Calculated properties

compound; symmetry; case; functional; remark; result; expt.
orthorhombic Ca3Mn2O7; Cmc2_1, orthorhombic; -; r²SCAN, with HSE06's ε∞; -; max. Gamma-point phonon frequency (incl. LO/TO splitting) 808 cm^-1; -
Ti2ZnGa; P4/mmm, tetragonal; -; r²SCAN+SOC; -; theoretical band gap 0.00 eV; -
MgHg5SeTe5; P3m1, trigonal; -; PET-OMat-S (machine-learned potential); -; "second-order elastic constant C44 12.32 GPa; Hill-averaged Poisson ratio 0.307; longitudinal sound velocity vl (polycrystalline) 2.748 km s⁻¹; aggregate shear-wave velocity VS 1.449 km s⁻¹; Debye temperature from elastic constants 147.1 K"; -
C14H18CuMo4N10O13; P-1, triclinic; -; r²SCAN+rVV10; -; electron effective mass along [010] 4.4 m_0; -
Li4Ba3As4; Immm; at 600 K; r2SCAN meta-GGA; -; "lattice component of thermal conductivity (κl) 0.75 W/mK; isotope-pure lattice thermal conductivity (LTC) 0.76 W/mK; lattice thermal conductivity of a polycrystal with 100 nm grains 0.66 W/mK; lattice heat diffusivity 0.45 mm²/s; isochoric heat capacity per unit volume 1.67 MJ/(m³ K); heat-capacity-weighted relative anharmonic linewidth (% of phonon frequency) 7.4"; -
ordered Cd0.5Hg0.5S; Pna2_1, orthorhombic; -; HISS; -; "theoretical largest energy gap near the Fermi level 1.774 eV; theoretical ε(lowest unoccupied) − ε(highest occupied) 1.774 eV"; -
MnSb2O6; P321, trigonal; -; Boltzmann equation in the hybrid HSE06; -; "coherence (tunnelling) conductivity normalised to total κL at 300 K (HSE06 + BTE) 4.57 %; HSE06 average phonon linewidth-to-frequency ratio at 300 K 1.0 %"; -
Sc3ZrSn2; P-4m2, tetragonal; -; r2SCAN meta-GGA; -; net spin moment 0.00 μB per atom; -
a-B0.44H0.3Si0.26 (1.751 g/cc); -; -; r²SCAN with HSE06's shift; "a learned potential made the glass; this method failed a lab check: refractive index"; optical constant n at 633 nm 2.624; -
AuCd-type NbPt; -; under uniaxial strain of -0.8% in the [001] direction; SG4; -; "DOS near EF (about ±0.2 eV) 0.820 states/eV per atom; mean carrier speed at the Fermi energy 4.181 10⁵ m/s; strain energy per atom 1.161 meV atom⁻¹; applied uniaxial stress (σ > 0 for tension) -2.813 GPa"; -
Cs2Np2(PO4)F7; P21/c; -; r²SCAN shifted to the HSE06 gap; -; "n(0) 1.64; ion-clamped dielectric constant 2.70; real refractive index (589 nm) 1.66; optical birefringence (λ → ∞) 0.015; birefringence at a wavelength of 589 nm 0.018; νd 45"; -
half-Heusler LaPdBi; -; -; PBE0; -; theoretical band gap 1.03 eV; band gap = 0.05 eV (polycrystal, Arrhenius slope of high-temperature resistivity)
Na2LaNpO6; P2_1/c, monoclinic; -; r2SCAN meta-GGA; -; "NN Np–O separation 2.00 Å; NN La–O separation 2.37 Å; NN Na–O separation 2.37 Å"; -
BaHfSe3; C222_1, orthorhombic; -; r²SCAN+rVV10; -; "reflectivity (450 nm) 34 %; reflectivity (550 nm) 27 %; reflectivity (633 nm) 24 %; reflectivity (650 nm) 23 %"; -
Cu3FeS8; R-3; -; r2SCAN meta-GGA; metallic, and in good metals electrons carry most of the heat; "B/G ratio 1.79; speed of longitudinal sound waves 6.25 km s⁻¹; transverse sound velocity 3.54 km s⁻¹; average sound velocity 3.94 km s⁻¹; characteristic Debye temperature Θ 472 K; minimum lattice thermal conductivity κ_min 1.2 W/mK"; -
ordered Mg0.5Cd0.5Te0.75S0.25; Pm, monoclinic; -; r2SCAN meta-GGA; -; "mean Te–neighbor distance (4 nearest neighbors) 2.829 Å; mean S–neighbor distance (4 nearest neighbors) 2.543 Å"; -